First-principles data

When n-type conduction in Ga₂SbP [I4̄2d] is calculated with r2SCAN+SOC, the S (600 K, doping 1e+18 cm⁻³) is -581 uV/K, the S (600 K, doping 1e+19 cm⁻³) is -385 uV/K, the S (600 K, doping 1e+20 cm⁻³) is -204 uV/K and the S (600 K, doping 1e+21 cm⁻³) is -85 uV/K.

When niobium germanium carbide MAX phase [P6₃/mmc] is calculated with PBEsol, the formation enthalpy is -0.62 eV per atom.

When Ca₂(SO₄)(OH)₂ [C2/c] is calculated with r2SCAN, the hole eff. mass (8° from c) is 4.4 m0, the effective hole mass parallel to b is 8.7 m0 and the m_h at 8° to the (100) plane normal is 12 m0.

When LiCrHfSe₄ [P2/m] is calculated with HSE06, the calculated min. direct gap is 1.49 eV and the calculated E_g^SOC is 1.28 eV.

We ran r2SCAN on Ca₃HfPd₄ [P4/mmm] and found that its interband ε_2 at 0.5 eV is 41, its interband ε_2 at 0.75 eV is 76, its interband ε_2 at 1 eV is 56, its interband ε_2 at 1.25 eV is 28, its interband ε_2 at 1.5 eV is 15 and its interband ε_2 at 2 eV is 7.9.

When V₃W₂ [Fmmm] is calculated with PET-OMAD-S (machine-learned potential), the mean atomic volume is 14.0 Å³/atom.

We ran r2SCAN+rVV10 on K₆O₂IBr [P4/mmm] and found that its mean phonon frequency ⟨ω⟩ for K atoms is 110 cm⁻¹, its mean phonon frequency ⟨ω⟩ for O atoms is 265 cm⁻¹, its mean phonon frequency ⟨ω⟩ for I atoms is 58 cm⁻¹ and its mean phonon frequency ⟨ω⟩ for Br atoms is 57 cm⁻¹.

Measurements on AlF3 (R-3c) find a bulk modulus of 53.06 GPa (powder, 295 K, diamond-anvil X-ray diffraction). When aluminium fluoride [Pnma] is calculated with r2SCAN, the B_0 is 65 GPa.

When Ge₃Si₂C [P3m1] is calculated with r2SCAN+rVV10 (remark: doubtful: it includes the strain energy of another functional's geometry), the formation enthalpy is 0.39 eV per atom.

We ran r2SCAN+U on Na₂MnOsO₆ [I4/m] and found that its interband ε_2 at 3 eV is 9.1 and its interband ε_2 at 5 eV is 2.0.

When interstitial Si in two-layer pseudowollastonite (CaSiO3) [C2/c] is calculated with HSE06 (remark: further charges may be stable), the charge-state transition level (+4/+2) referenced to the VBM is 3.07 eV, the charge-state transition level (+4/+2) under the CBM is 3.47 eV, the charge-state transition level (+2/0) referenced to the VBM is 4.72 eV and the charge-state transition level (+2/0) under the CBM is 1.82 eV.

We ran r2SCAN+U on MnCO3 [Pnma] and found that its CBM effective mass is 1.80 m0.

Measurements on Mn(OH)2 (P-3m1) find a bulk modulus of 41 GPa (powder, neutron diffraction under pressure). We ran r2SCAN on pyrochroite Mn(OH)2 [P-3m1] and found that its B_0 is 50 GPa.

When Y₈P₃NSe₃ [R3̄m] is calculated with r2SCAN, the Y 4d partial density of states at the Fermi level per eV per Y atom is 0.79, the P 3p partial density of states at the Fermi level per eV per P atom is 0.088, the N 2p partial density of states at the Fermi level per eV per N atom is 0.040 and the Se 4p partial density of states at the Fermi level per eV per Se atom is 0.081.

We ran PBEsol on MoRu2 [C2/m] (+3% uniaxial strain along [100]) and found that its calculated VBM–CBM gap is 0.00 eV.

We ran r2SCAN on Y₂MgRh₄Si₃ [P4̄m2] (remark: metallic, and in good metals electrons carry most of the heat) and found that its K/μ is 3.60, its P-wave velocity V_P is 5.45 km s⁻¹, its S-wave velocity V_S is 2.45 km s⁻¹, its average elastic wave velocity v_m is 2.77 km s⁻¹, its T_D is 321 K and its minimum lattice contribution to the thermal conductivity is 0.88 W/(m K).

When C₃₆H₃₀Ge₂O₂ [P1̄] is calculated with r2SCAN+rVV10, the conduction-band density-of-states effective mass is 5.3 m0, the conduction band effective density of states N_c at 300 K is 3.1e+20 cm⁻³, the gap to the next-higher conduction band is 0.03 eV, the effective hole mass for density of states calculations is 21 m0, the effective density of states for holes at T = 300 K is 2.3e+21 cm⁻³ and the energy spacing of the two uppermost valence bands is 0.65 eV.

We ran r2SCAN+rVV10 shifted to the HSE06 gap on C₁₂H₈ClNO₂S₂ [P1̄] and found that its n (λ = 589 nm, E at 23° to a) is 1.83, its index of refraction at 29° to the b-axis for a wavelength of 589 nm is 2.00 and its principal refractive index at 589 nm (axis inclined 8° to c) is 2.27.

When Ca₇NiIr₂O₁₂ [R32] is calculated with r2SCAN+U, the spin polarization at E_F is 100 %.

When S on F's site in BaCa2(CO3)2F2 [Cmcm] is calculated with HSE06, the charge-state transition level (0/-1) referenced to the VBM is 3.06 eV and the charge-state transition level (0/-1) under the CBM is 3.72 eV.

We ran r2SCAN+rVV10 on copper hydroxyfluoride [P2₁/c] and found that its formation enthalpy is -1.33 eV per atom.

We ran r2SCAN+U and HSE06 on Mg₇Mn₅O₁₂ [P3m1] and found that its ε(0) is 13.9.

When TaCoNiCu [Pmmm] is calculated with HSE12 (remark: doubtful: a missing or small moment may come from starting with too little spin, or none), the minimum optical phonon frequency ω_min at the Γ point (imaginary modes negative) is 124.5 cm⁻¹.

We ran MACE-MPA-0 (machine-learned potential) on Sr₂ZrTiO₆ [P4mm] and found that its mean atomic volume is 13.7 Å³/atom.

When LaH2 (Fm-3m) is measured, the formation enthalpy is -207.5 kJ/mol. When fluorite-type LaH2 [Fm-3m] is calculated with B3LYP, the formation enthalpy is -0.75 eV per atom.

We ran r2SCAN+rVV10 on beta-vanadium(V) oxide (T/K = 300) and found that its median MFP of heat-carrying phonons is 19 nm, its median v_g of heat-carrying phonons is 3.3 km s⁻¹ and its median τ of heat-carrying phonons is 5.8 ps.

When SrAu₂SnSe₄ [I222] is calculated with r2SCAN and r2SCAN+rVV10, the high-frequency dielectric constant ε_∞ is 7.54, the phonon contribution to the static permittivity is 7.45, the refractive index n is 2.75, the optical anisotropy Δn is 0.509, the reflectivity below the band gap is 0.217 and the optical polarizability is 36.2 Å³ per formula unit.

When Ca₂CuO₂Br₂ [I4/mmm] is calculated with r2SCAN+rVV10, the u_rms of Br along c at 298 K is 0.108 angstrom and the root mean square atomic displacement (Br, ⊥ c, 298 K) is 0.109 angstrom.

We ran r2SCAN on LaY₂Cu [P4mm] and found that its mean atomic volume is 28.8 Å³/atom.

When LaZnPO [P4/nmm] (T/K = 600) is calculated with r2SCAN, the median v_g (heat carriers, highest-κ direction) is 2.0 km s⁻¹ and the median phonon scattering time for heat-carrying modes in the direction of best heat conduction is 5.1 ps.

We ran HSE06 on the Mg₃CdS₄ (110) surface [P4̄3m] (terminated by MgCdS₂ over Mg₂S₂, from the bulk band edges) and found that its surface ionization potential (IP) is 7.18 eV.

We ran HSE06 on La substituting for Co at the sevenfold-coordinated CoSi₂(001)/Si(001) interface (sheet concentration of 1.69×10¹⁴ atoms/cm²) (remark: another sort of site lies lower; an idealized interface; the same calculation in r2SCAN failed its lab check) and found that its electron barrier change due to interface doping, Φ_Bn(doped) − Φ_Bn(clean) is -0.49 eV.